DFT results

Formula	Symmetry	Case	Method	Result	lab value
AsBaBeFO4(010)	Cc	-	HSE06, as a correction to r2SCAN+rVV10	surface ionisation energy by HSE06 8.70 eV; surface electron affinity by HSE06 2.00 eV	-
zinc telluride(110)	F-43m	-	HSE06, as a correction to r2SCAN+rVV10	surface ionisation energy by HSE06 5.64 eV; surface electron affinity by HSE06 at the most stable face 3.34 eV	surface ionisation energy = 5.76 eV ((110) face); ZnTe (cubic, F-43m): surface electron affinity = 3.5 eV
Cd4Se3Te(010)	Pmm2	-	HSE06, as a correction to r2SCAN+rVV10	surface ionisation energy by HSE06 5.86 eV; surface electron affinity by HSE06 at the most stable face 4.51 eV	-
PbPo	Fm-3m	(100) surface	HSE06, as a correction to r2SCAN+rVV10	surface ionisation energy by HSE06 4.58 eV; surface electron affinity by HSE06 at the most stable face 4.07 eV	-